Simulation summary

Calculations on Na2TbDyTe4 [P2/m] with r2SCAN+rVV10 yield an electron mass (at 4° from a) of 0.39 m_e, an electron mass (along b) of 0.41 m_e and an electron mass (at 4° from the normal to the ab plane) of 0.62 m_e.
Calculations on Ca6LaTe8 [Fm-3m] with r2SCAN+rVV10 yield a mean Bader basin volume (Ca) of 14.8 Å³, a mean Bader basin volume (La) of 23.2 Å³ and a mean Bader basin volume (Te) of 49.6 Å³.
Calculations on Tl2TeO3 [P2_1/c] with r2SCAN+rVV10 shifted to the HSE06 gap yield an onset of direct absorption at 1 per μm of 3.21 eV, a calculated onset above band gap of 0.11 eV, an onset of direct absorption at 10 per μm of 3.61 eV, a direct absorption at 589 nm of 0.00 per μm and an efficiency of an ideal solar cell 0.5 μm thick by direct absorption of 2.8 %.
With PET-MAD-S 1.6 (machine-learned potential), we obtain for ScZrSi2Sb2 [P4mm] an elastic constant C44 of 83.98 GPa, a Poisson's ratio (Hill average) of 0.203, a longitudinal speed of sound in a polycrystal of 5.532 km/s, a transverse speed of sound in a polycrystal of 3.377 km/s and an elastic Debye temperature of 404.9 K.
Calculations on Cs2TlCl3 [Immm] (biaxial ε∥ = +0.75%, (001) plane) with GGA-PBEsol yield a lowest optical phonon at the zone centre (negative if imaginary) of -53.45 cm⁻¹.
With r2SCAN+rVV10, we obtain for amorphous Si22.3Al9.4Ti3.1O65.1 (remark: a learned potential made the glass) a density of 2.407 g/cm³, a Young's modulus of 66.861 GPa, a mean coordination of the cations of 4.094, a mean bond length of 1.683 Å and a formation energy of -3.017 eV/atom.
With r2SCAN+U, we obtain for In3PuCl6 [P21/c] an electrons per atom (filled shells, Cl 3p) of 5.4 and a band centre from the valence band top (filled shells, Cl 3p) of -2.91 eV.
With r2SCAN+rVV10, we obtain for Ba4Sb2SiSe11(010) surface [Cmc2_1] (Si termination above 2 Se and Se, from the bulk band edges) a surface ionization energy of 5.3 eV.
Calculations on a Ge2ON2(110) [Cmc2_1]/MoSe2(0001) [P6_3/mmc] stack, coincidence cell 2 with r2SCAN+rVV10 yield a work of separation of 0.354 J/m², a shortest distance across of 2.81 Å and an interface dipole of 0.795 eV.
With r2SCAN+rVV10 shifted to the HSE06 gap, we obtain for Ba6RhAs2Br3 [C2/m] a calculated onset above band gap of 0.02 eV, an onset of direct absorption at 10 per μm of 2.16 eV, a direct absorption at 589 nm of 5.0 per μm and an efficiency of an ideal solar cell 0.5 μm thick by direct absorption of 22.1 %.
With revPBE, we obtain for Tl4CdI6 [P4/mnc] (remark: it relaxed far from the starting structure) a calculated band gap of 2.6 eV. In experiments on it, the band gap is 2.8 eV (direct).
Calculations on Ru3IrO8 [Immm] with r2SCAN+DMFT at 600 K yield a magnetic ions' share of the states at the poorer edge of the gap by DMFT, taken as 0 if there is no gap or a wide band sets it of 0.00 %.
Calculations on KCoRhF6 [P312] with r2SCAN+U yield a formation energy of -2.3 eV per atom.
With HSE06+D3(BJ), we obtain for GeS2 [P2_1/c] a calculated band gap of 3.3 eV. In the lab, GeS2 (amorphous) shows an optical gap of 3.15 eV.
Calculations on BeWO4 [I4_1/amd] (temperature: 300) with Boltzmann equation in r2SCAN yield a mean lattice thermal conductivity in r2SCAN at 300 K of 22.7 W/(m K), a lattice thermal conductivity in its worst direction at 300 K by the Boltzmann equation in r2SCAN of 20.06 W/(m K), a ratio of the best direction's lattice thermal conductivity to the worst's at 300 K by the Boltzmann equation in r2SCAN of 1.19, a mean width of the phonons, as a share of their frequency, at 300 K by the Boltzmann equation in r2SCAN of 1.24 % and a share of the lattice thermal conductivity that is tunnelling between modes at 300 K by the Boltzmann equation in r2SCAN of 2.39 %.
Calculations on Sc2Zr2GeS8 [C2/m] with r²SCAN yield a shear modulus of 31 GPa and a Young's modulus of 74 GPa.
With r2SCAN+rVV10, we obtain for rocksalt ZrN a formation energy of -2.0 eV per atom. In the lab, ZrN (Fm-3m) shows a formation enthalpy of -87 kcal/mol (298 K).
With HSE, we obtain for Pt2AsTe [P-6m2] a lowest optical phonon at the zone centre (negative if imaginary) of 39.67 cm⁻¹.
Calculations on corundum-type In2S3(10-10) surface (d_slab = 5.7 Å) with PBEsol+D3(BJ) yield a calculated band gap of 1.9 eV. Experiment gives bulk In2S3 (I41/amd) a band gap of 2.1 eV.
Calculations on Cs3K3HgF8 [R-3m] with r²SCAN yield an electron effective mass of 0.91 electron masses.
Calculations on monoclinic CuF2 [P21/c] with GW (G0W0 from r2SCAN) yield a quasiparticle weight at valence top of 0.64 and a quasiparticle weight at conduction bottom of 0.62.
Calculations on La3GaO6 [Cmc2_1] (at 12 GPa) with HSE06+BSE yield a refractive index at 589 nm with excitons of 2.076.
With PBEsol+DMFT, we obtain for a (0001) film of Cr3N2 (around 7 Å in thickness) a largest lasting moment of a d shell in the paramagnet of 0.577 μB, a largest instantaneous moment of a d shell of 2.081 μB and a mass enhancement of the quasiparticles of 1.613.
With r2SCAN + SOC, we obtain for holes in Ba3WO6 [R-3] (remark: The holes are so heavy that they may hop rather than move in bands, which the calculation assumes) a Seebeck coefficient at 600 K (doping 1e+18 per cm³) of 847 μV/K, a Seebeck coefficient at 600 K (doping 1e+19 per cm³) of 648 μV/K, a Seebeck coefficient at 600 K (doping 1e+20 per cm³) of 450 μV/K and a Seebeck coefficient at 600 K (doping 1e+21 per cm³) of 254 μV/K.
With r²SCAN, we obtain for Nb6O [C2/m] a field gradient Vzz (O) of -2.66 ×10²¹ V/m², a field gradient's asymmetry (O) of 0.33, a quadrupole coupling size (O) of 1.65 MHz and a highest NQR line (O) of 0.484 MHz.
Calculations on ScTi2NiCu2Al3 [Amm2] with r²SCAN yield a states at the Fermi level per eV per atom of its element (Sc 3d) of 0.78, a states at the Fermi level per eV per atom of its element (Ti 3d) of 1.25, a states at the Fermi level per eV per atom of its element (Ni 3d) of 0.28, a states at the Fermi level per eV per atom of its element (Cu 3d) of 0.14 and a states at the Fermi level per eV per atom of its element (Al 3p) of 0.33.
Calculations on ZrOS [P213] with r2SCAN+rVV10 yield a lattice thermal conductivity along a at 300 K by the Boltzmann equation in r2SCAN of 9.58 W/(m K), a lattice thermal conductivity along b at 300 K by the Boltzmann equation in r2SCAN of 9.58 W/(m K), a lattice thermal conductivity along c at 300 K by the Boltzmann equation in r2SCAN of 9.58 W/(m K), a free path beyond which half of the heat is carried at 300 K by the Boltzmann equation in r2SCAN of 37.2 nm, a mean lattice thermal conductivity with one isotope of each element at 300 K by the Boltzmann equation in r2SCAN of 9.85 W/(m K) and a share of the heat-carrying phonons' scattering that is by four-phonon collisions at 300 K by the Boltzmann equation in r2SCAN of 2.5 %.
Calculations on BiMnVO5 [P-1] with r2SCAN+U yield a Curie Weiss temperature of 5.7 K.
Calculations on a Si(110) [Fd-3m]/CdZnTe2(100) [P-4m2] [zincblende (110)] stack with r2SCAN+rVV10 yield a work of separation of 1.29 J/m², a shortest distance across of 2.33 Å and an interface dipole of 0.61 eV.
Calculations on Rb5GeP3 [Pnma] with r2SCAN+rVV10 yield a hole mass (along b) of 2.2 m_e, a hole mass (along c) of 2.8 m_e and a hole mass (along a) of 8.9 m_e.
With r²SCAN, we obtain for YRhSn(10-10) surface [P-62m] (a half-occupied layer of YRhSn termination above Sn) a surface energy of 1.4 J/m².
Calculations on β-Si3N4 with HSE yield an electronic permittivity of 3.93, a refractive index of 1.98, a birefringence of 0.023, a reflectance below the gap of 0.109 and an electronic polarisability of 8.59 Å³ per formula unit. As measured, Si3N4 (P63/m) has an electronic permittivity of 4 and a refractive index of 2.02 (β, single crystal, at 589 nm, in the basal plane, immersion).